Simulation summary

hybrid DFT (HSE06) run on triclinic RuP₃ (P-1) finished: theoretical lowest direct bandgap = 2.14 eV, D_calc = 5.36 g/cm³, decomposition energy (negative if stable) = -13 meV/atom
hybrid DFT (HSE06) run on rhombohedral LaWN₃ finished: theoretical band gap = 2.0 eV [experiment: band gap 1.2 eV (powder)]
a learned potential, quasi-harmonic to first order, on a structure that the potential relaxed and DFT didn't run on W3Pt (P21/m) finished: αL (directional avg., 300 K, ML potential) = 5.1 10⁻⁶/K, average linear CTE (300–1000 K, MLIP) = 5.3 10⁻⁶/K, thermodynamic Grüneisen parameter at 300 K computed with a machine-learned interatomic potential = 1.89, MLIP-predicted isochoric thermal pressure coefficient at 300 K = 4.82 MPa/K
hybrid DFT (HSE06) run on tetragonal CaMn₂Sb₂ (I4₁md) finished: magnetic moment = 0.0 Bohr magnetons per atom
DFT-PBEsol run on Ta2TiC3 (Immm) finished: formation energy per atom = -0.8 eV atom⁻¹
DFT (r2SCAN) run on orthorhombic IrCu₃Al₈ (C222), under biaxial strain of +1% in the (001) plane finished: d_max from Ir to its first coordination shell = 2.582 Å, perpendicular strain ε⊥ along the (001) normal = -0.996 %
PET-OMAD-S (machine-learned potential) run on cubic Pd₃Li (Pm-3m), same cell size and shape as Pd₃Sn finished: lowest optical phonon frequency at Γ (imaginary shown as negative) = 119.4 1/cm
DFT (r2SCAN) run on cubic ScRu₂Al (Fm-3m) finished: magnetic moment = 0.0 Bohr magnetons per atom
DFT (r2SCAN) run on hexagonal LaCu₃Pt₂ (P6/mmm), under uniaxial strain of -0.8% in the [1-100] direction finished: a = 5.218 Å, lattice parameter c = 4.250 Å, D_calc = 11.85 g/cm³, mean NN distance = 2.672 Å, minimum first-shell coordination distance d_min of Pt = 2.603 Å, d_max from Pt to its first coordination shell = 2.610 Å
PET-OMAD-S (machine-learned potential) run on tetragonal CsBr₂F (P4/mmm), under biaxial strain of +3% in the (001) plane finished: strain-induced change in total energy = 5.139 meV/atom, average of the two in-plane principal stresses (tension taken as positive) = 0.780 GPa
r²SCAN+rVV10 run on Zr2ReNi (Fm-3m), (311) surface finished: surface energy γ = 2.6 J/m²
DFT (r2SCAN) run on monoclinic Sr₂Sb₂O₂Se₃ (C2/m) finished: magnetic moment = 0.0 Bohr magnetons per atom